Values from experiment

formula	unit-cell volume (measured) [Å³]
Sb2Te3 (tellurantimony, tellurobismuthite type, R-3m, hexagonal axes, 15 atoms per cell)	475.5
TiZnO3 (R3c, hexagonal axes, 30 atoms per cell, powder X-ray diffraction)	308.3
AlB2 (AlB2 type, P6/mmm, 3 atoms per cell)	25.58
Sr3B6H2O13 (P-1, 48 atoms per cell, 298 K, diffraction)	501.2